{"formula": "trigonal Cs2 H6 Mn1 Na1", "sg": "P-3m1", "case": "+3% biaxial strain in the (0001) plane", "xc": "DFT (PBEsol)", "net moment [μB/atom]": 0.20}
{"formula": "tetragonal Nb1 Pd6 Ti1", "sg": "P4/mmm", "xc": "r2SCAN meta-GGA", "net moment [μB/atom]": 0.00}
{"formula": "trigonal Co2 Ni1 Si2", "sg": "P3m1", "xc": "r2SCAN meta-GGA", "net moment [μB/atom]": 0.31}
{"formula": "rhombohedral B3 O9 Sr3 V1", "sg": "R-3", "xc": "r2SCAN+U", "net moment [μB/atom]": 0.12}
{"formula": "cubic Ba2 O6 Ru1 Zn1", "sg": "Fm-3m", "case": "+2% uniaxial strain along [111]", "xc": "v2-sregTM", "remark": "not the ground state", "net moment [μB/atom]": 0.20}
{"formula": "TaCo4Al3", "sg": "I4/mmm", "xc": "DFT-LDA", "net moment [μB/atom]": 0.21}
{"formula": "rhombohedral Mn1 Ni3", "sg": "R-3m", "xc": "r2SCAN meta-GGA", "net moment [μB/atom]": 1.38, "experiment": "Mn1 Ni3 (Cu3Au(L1_2) type, ordered, Pm-3m): saturation moment per atom 1.1 μB (extrapolated to 0 K, highest reported value)"}
{"formula": "tetragonal Ga1 La8 Sb5", "sg": "I-4", "xc": "r2SCAN+rVV10", "net moment [μB/atom]": 0.00}
{"formula": "monoclinic Cs3 I7 In2", "sg": "C2/m", "xc": "r2SCANh", "net moment [μB/atom]": 0.00}
{"formula": "Ni8Sb", "sg": "I4/mmm", "case": "(100) surface, 11.3 Å film", "xc": "vdW-DF-C09", "net moment [μB/atom]": 0.30}
{"formula": "monoclinic Ag2 Co2 Cu3", "sg": "Cm", "xc": "HSEsol", "net moment [μB/atom]": 0.59}
{"formula": "hexagonal MnPtGa", "sg": "P63/mmc", "xc": "HSEsol", "net moment [μB/atom]": 1.45, "experiment": "saturation moment per atom 1.05 μB (Ni2In type, powder, magnetometry)"}
{"formula": "rhombohedral Ge1 Se3 Ti1", "sg": "R-3", "case": "at 3 GPa", "xc": "rev-vdW-DF2", "net moment [μB/atom]": 0.00}
{"formula": "rhombohedral Ba2 Rh1 Zn1", "sg": "R3m", "xc": "r2SCAN+rVV10", "net moment [μB/atom]": 0.15}
{"formula": "CeY2In3", "sg": "P4/mmm", "xc": "HISS", "net moment [μB/atom]": 0.16}
{"formula": "Lu2AgHg", "sg": "Fm-3m", "xc": "DFT (PBEsol)", "net moment [μB/atom]": 0.00}